DFT results

PBEsol run on Cs4CdZnSi2 in C2/m finished: hole mass (harmonic mean over directions) = 0.418 m_e
LDA run on Sn2CaS3 in P-3m1, #164 (remark: doubtful: the gap is so narrow that the bands may be inverted) finished: hole mass (harmonic mean over directions) = 0.154 m_e
PBEsol run on Sn2ZrBaO7 in C2, #5 (remark: doubtful: two programs disagree under PBEsol) finished: hole mass (harmonic mean over directions) = 2.611 m_e
rVV10 run on TiSHCl in R3m, #160 finished: hole mass (harmonic mean over directions) = 1.237 m_e, median energy of the optical transitions = 3.834 eV
r2SCAN+D3(BJ) run on C2H9N11O8 in C2/c, #15 (remark: doubtful: two programs disagree under rVV10) finished: hole mass (harmonic mean over directions) = 6.664 m_e
r2SCAN+rVV10 run on ordered Mo0.75W0.25O3 in P4, #75 finished: hole mass (harmonic mean over directions) = 1.115 m_e
r2SCAN+D3(BJ) run on HfH2S2 in C2/m, #12, on the lattice of HfH2Se2 (remark: doubtful) finished: hole mass (harmonic mean over directions) = 0.431 m_e, Poisson's ratio (Hill average) = 0.124
PBEsol run on GaScSe2O6F2 in Pm, #6 (remark: doubtful) finished: hole mass (harmonic mean over directions) = 2.130 m_e
LAK run on Bi2S2Se in Immm, #71 finished: hole mass (harmonic mean over directions) = 0.302 m_e
PBEsol+D3(BJ) run on NbRb3Se2Te2 in Fmm2, #42 finished: hole mass (harmonic mean over directions) = 0.824 m_e
WC run on Ca2SnSiP4 in I-4 finished: hole mass (harmonic mean over directions) = 0.435 m_e
r²SCAN run on LaCaNO in R3m, #160 (remark: doubtful) finished: hole mass (harmonic mean over directions) = 7.045 m_e
mBEEF run on MgCaSrPAs in Cmc21, #36, +1.2% biaxial strain in the (100) plane finished: hole mass (harmonic mean over directions) = 0.630 m_e, mean in-plane stress, positive in tension = 0.930 GPa
LAK run on H4Hg2N2BrCl in Pmm2, #25 finished: hole mass (harmonic mean over directions) = 0.878 m_e
r²SCAN run on Y3InSc2N6 in P-3m1, #164 finished: hole mass (harmonic mean over directions) = 0.638 m_e
optB86b-vdW run on Rb2LaScS4 in P-3m1 (remark: doubtful) finished: hole mass (harmonic mean over directions) = 2.091 m_e
PBEsol run on Cd2BeSe2Te in P3m1, #156 finished: hole mass (harmonic mean over directions) = 0.225 m_e, shear modulus (Hill average) = 19.99 GPa, Young's modulus (Hill average) = 53.34 GPa, elastic constant C11 = 80.57 GPa, elastic constant C12 = 36.79 GPa
mBEEF run on cesium sodium scandium chloride double perovskite, -2% biaxial strain in the (001) plane (remark: doubtful) finished: hole mass (harmonic mean over directions) = 1.844 m_e
GLLB-SC run on ordered PbSnTe1.5Se0.5 in Cm, #8 (remark: doubtful) finished: hole mass (harmonic mean over directions) = 0.104 m_e
MVS run on cadmium telluride in P42/mnm, #136, +3.38% shear strain between [001] and [110] finished: hole mass (harmonic mean over directions) = 0.460 m_e; vs experimental value: unstrained CdTe (F-43m): hole mass 0.72 mₑ (of the heavy hole)
rMS-RPBEl run on Cs2AlGaC4O12 in P-1 (remark: doubtful) finished: hole mass (harmonic mean over directions) = 5.646 m_e
r2SCAN-L run on ordered Ba0.5Ca0.5LiP in P-3m1, #164 finished: hole mass (harmonic mean over directions) = 0.291 m_e
HLE16 run on NaLi3Mn2Br4Cl4 in Pm (remark: doubtful) finished: hole mass (harmonic mean over directions) = 3.126 m_e
r²SCAN run on TlIF6 in R-3m, #166 finished: hole mass (harmonic mean over directions) = 4.046 m_e, median energy of the optical transitions = 8.256 eV
mBJ run on TlLaSe2 in R-3m, #166 finished: hole mass (harmonic mean over directions) = 0.426 m_e
MS1 run on ordered Na0.5K0.5In0.5Ga0.5F3 in F-43m, #216 (remark: doubtful) finished: hole mass (harmonic mean over directions) = 1.684 m_e
r²SCAN run on AlIn3P2AsSb in P1 finished: hole mass (harmonic mean over directions) = 0.166 m_e, highest zone-centre vibration of the computed cell = 404.3 cm⁻¹, energy of mixing from In4P2AsSb and Al4P2AsSb in the I-4 structure = 2.467 meV/atom
PBEsol+U run on FeBiB2O6 in R-3, #148 (remark: not the ground state) finished: hole mass (harmonic mean over directions) = 1.482 m_e, largest spin moment on one atom = 4.335 μB
MS2 run on ordered Mg0.2Cd0.2Zn0.6Te in Imm2, #44 finished: hole mass (harmonic mean over directions) = 0.289 m_e
LDA run on C10H5Cl2NO2 in P-1, #2, at 3 GPa finished: hole mass (harmonic mean over directions) = 4.216 m_e
PBEsol run on LiAg3HfSe4 in P-43m finished: hole mass (harmonic mean over directions) = 0.570 m_e, shear modulus (Hill average) = 14.18 GPa, Young's modulus (Hill average) = 37.44 GPa, elastic constant C11 = 61.39 GPa, elastic constant C12 = 21.27 GPa
LDA run on C5H6IN3O2 in P212121 (remark: doubtful) finished: hole mass (harmonic mean over directions) = 7.672 m_e